Simulation summary

* monolayer BiOI on ZrTe2: r²SCAN+rVV10 with HSE06 band edges (remark: this method failed a lab check: a barrier's change between two contacts, against spectra) φBp 1.86 eV
* graphite/WSi2N4 monolayer junction: r²SCAN+rVV10 work per unit area to rigidly separate the interface 0.365 J/m2, equilibrium interlayer distance deq 3.295 angstrom, contact work function 4.311 eV, shift of the vacuum level caused by the 2D overlayer 0.145 eV
* BeOsSi [Fdd2], (113) face: DFT-r2SCAN (remark: may be polar) surface energy σ 2.6 J/m2
* Bi2SrS4 [Cmcm]: r²SCAN+rVV10 shifted to the HSE06 gap long-wavelength index of refraction 3.18, electronic dielectric constant 10.1, n(589 nm) 3.80, static electronic birefringence 0.238, birefringence Δn at 589 nm 0.628, direct absorption onset at α = 1 μm⁻¹ 1.80 eV
* Bi2Se3 [Pccn]: HLE16 computed bandgap energy 1.6 eV; vs measured: Bi2Se3 (tetradymite, R-3m): band gap = 0.27 eV (298 K)
* InHg2Y2 [P4/mbm]: v2-sregTM electronic density of states near the Fermi level (within about 0.2 eV) 0.618 states/eV per atom
* CsCl-type CsI: optB86b-vdW average volume per atom 46 Å³ per atom; vs measured: volume = 47.62 Å³/atom (diffraction)
* WNbMo8 [P-1], constrained to the Mo8CrW lattice: DFT-r2SCAN lowest zone-centre optic mode frequency (negative when imaginary) 153.6 1/cm
* AlLaSe2 [Pm]: DFT-r2SCAN B/G 1.58, longitudinal speed of sound 4.59 km/s, transverse sound velocity 2.69 km/s, mean sound speed 2.98 km/s, Debye temperature TD 304 K, theoretical minimum κL 0.65 W m-1 K-1
* O1-NiO2, interstitial Li, μi fixed by the host's decomposition phases: r²SCAN+rVV10 with HSE06 band edges defect formation energy of the +1 charge state for EF at the valence band edge -1.44 eV, defect formation energy of the 0 charge state for EF at the valence band edge 0.96 eV
* RbBiAuCl6 [C2]: r²SCAN+rVV10 magnitude of the Au spin magnetic moment with spin-orbit coupling 0.44 μ_B
* RbSbSO4F2 [Pna21]: DFT-r2SCAN (remark: signs depend on the cell's orientation) frequency-doubling coefficient d32 -0.59 pm/V, frequency-doubling coefficient d33 -0.40 pm/V, frequency-doubling coefficient d31 0.12 pm/V
* BeSnP2 [I-42d]: DFT-r2SCAN large-polaron binding energy for holes 8 meV, electron polaron binding energy (Fröhlich model) 9 meV
* Nd3LaRb4Se8 [R-3m]: DFT-HSE06 (remark: 4f levels left out) computed bandgap energy 2.7 eV
* RhScTe [F-43m], ε_biax = +0.75% in the (001) plane: PBEsol+DMFT largest local d moment surviving at long times in the paramagnet 0.015 μ_B, largest instantaneous d-shell magnetic moment 1.104 μ_B
* ordered Sc0.5Al0.5N [Pmc21], N vacancy defect, site 2a: 0 0.18 0.56: r²SCAN with HSE06 band edges FWHM at 300 K of the luminescence from hole capture by a centre of charge 0 0.49 eV
* UB2C [R-3m]: DFT-r2SCAN computed bandgap energy 0.0 eV; vs measured: band gap = 0 eV (β, rhombohedral, a metal, no gap)
* GaBa2 [I4/mmm]: DFT-r2SCAN ΔEf -0.3 eV/atom
* ThAg2Rb2Te4 [C2/m]: r²SCAN+rVV10 shifted to the HSE06 gap computed E_onset − Eg 0.84 eV, direct absorption onset at α = 10 μm⁻¹ 2.68 eV, direct-transition absorption coefficient α(589 nm) 1.4 per μm, ideal PCE at 0.5 μm absorber thickness (direct transitions only) 12.8 %
* In5N3P2 [Cm], Sn replacing In (site 3 of 5), 1 in every 15 substituted: BEEF-vdW substitution energy 0.2 eV
* Zn2CuTeO6 [P21/c]: DFT-r2SCAN elastic modulus c11 241 GPa, elastic modulus c12 137 GPa, elastic modulus c13 114 GPa, elastic modulus c22 329 GPa, elastic modulus c23 103 GPa, elastic modulus c33 132 GPa
* Ga8Cu3Y3 [C2/m]: DFT-r2SCAN ħω_p (intraband, unscreened) 3.71 eV, smallest eigenvalue of the unscreened plasma frequency tensor 3.10 eV, lowest plasmon excitation energy 14.26 eV, localised surface plasmon Q factor (−ε1/ε2) for 633 nm light 0.06, opaque-surface solar absorptance α_sol 38 %, visible light transmission (VLT) through a 10 nm film 18 %
* InCsP2O7 [P21/c], temperature: 300 K: DFT-r2SCAN phonon frequency below which 50% of the heat is carried for a grain size of 100 nm 60 1/cm
* TiSc2P3 [C2/m]: DFT-r2SCAN ρλ figure of merit along the worst transport axis 20.6 ×10⁻¹⁶ Ω m²
* V2O11Se2 [C2/c], p-type conduction: r²SCAN + SOC peak relaxation-time-normalized power factor at 300 K 10 ×10¹⁰ W/(m K² s), peak relaxation-time-normalized power factor at 600 K 13 ×10¹⁰ W/(m K² s)
* Fe6TiGe6 [P6/mmm], (0001) face: DFT-r2SCAN vacuum work function 5.1 eV
* RuNb2Hf2 [I4/mmm]: DFT-r2SCAN reflectivity at 450 nm 55 %, reflectivity at 550 nm 56 %, reflectivity at 633 nm 56 %, reflectivity at 650 nm 56 %
* CuSrGe [I41md]: DFT-r2SCAN Cu 3d orbital occupancy per atom 9.8, normalized first moment of the occupied Cu 3d projected density of states about EF -3.00 eV, Ge 4s orbital occupancy per atom 1.7, normalized first moment of the occupied Ge 4s projected density of states about EF -8.20 eV, Ge 4p orbital occupancy per atom 3.8, normalized first moment of the occupied Ge 4p projected density of states about EF -1.89 eV
* NbTiY2Ge2 [P-4m2]: DFT-r2SCAN Vzz at the Nb nucleus -1.83 ×10²¹ V/m², (Vxx − Vyy)/Vzz at the Nb site 0.00, Nb NQCC (absolute value) 14.1 MHz, highest pure quadrupole resonance frequency of niobium 2.35 MHz, Vzz at the Ge nucleus 0.96 ×10²¹ V/m², (Vxx − Vyy)/Vzz at the Ge site 0.33
* Hg3Cd3SeTe5 [P3m1]: DFT-r2SCAN lowest zone-centre optic mode frequency (negative when imaginary) 15.55 1/cm, in-plane (⊥ c) lattice thermal conductivity at 300 K 0.963 W m-1 K-1
* Co2Ni5Pt2 [C2/m]: DFT-r2SCAN ΔEf -0.1 eV/atom
* In2BaTe4 [P4/nbm]: r²SCAN+rVV10 rms vibrational amplitude of barium along a single axis at T = 0 K 0.045 angstrom, rms vibrational amplitude of indium along a single axis at T = 0 K 0.043 angstrom, rms vibrational amplitude of tellurium along a single axis at T = 0 K 0.043 angstrom